First-principles data

HSE06 hybrid DFT gives Ba4Ga2TiTeO12 [C2/m] a calculated band gap of 2.69 eV.
HSE06 hybrid DFT gives NaCeIn2Br6 [R3] a calculated band gap of 4.14 eV.
HSE06 hybrid DFT predicts that K4LaTb3Se8 [R-3m] (remark: 4f levels left out) has a calculated band gap of 2.74 eV.
HSE06 hybrid DFT predicts that Ca2CuO2F2 [I4/mmm] has a calculated band gap of 2.52 eV.
r²SCAN+D4 predicts that AgNCO [Cmcm] has a calculated band gap of 2.34 eV. Measurements on AgNCO (Cmcm) find an optical gap of 4.0 eV (optical).
GW (G0W0 from r²SCAN) gives Ca3Ga2N4 [C2/c] a calculated band gap of 3.42 eV.
r2SCAN meta-GGA gives Ag2SeF6 [P4_2/mnm] a calculated band gap of 3.01 eV.
HSE06 hybrid DFT gives MnAu2I4 [I-42m] a calculated band gap of 2.20 eV.
HISS predicts that KInSe2 [C2/c] (r2SCAN+rVV10 optimized structure) has a calculated band gap of 2.93 eV. In the lab, KInSe2 (C2/c) shows a band gap of 2.71 eV (film, UV/visible spectroscopy).
HSEsol+SOC gives Ga2NSb [Pmc2_1] (8 GPa) a calculated band gap of 0.00 eV.
DFT (PBEsol) gives CaAsO3 [R-3] a calculated band gap of 1.24 eV.
HSE06 hybrid DFT gives Na4Zr5O12 [P-3m1] a calculated band gap of 4.00 eV.
TM predicts that the (110) surface of CaZnSn [F-43m] (11.7 Å film) has a calculated band gap of 0.00 eV.
r²SCAN+rVV10 gives Tl4SeCl2 [I-42d] a calculated band gap of 1.36 eV.
HSE06 hybrid DFT gives Rb2Er2PaS6 [C2/m] (remark: 4f levels left out) a calculated band gap of 1.99 eV.
r²SCANh gives ordered Mg2Ta0.5Nb0.5N3 [Cm] (biaxial ε_∥ = +2.4%, (100) plane) a calculated band gap of 3.91 eV.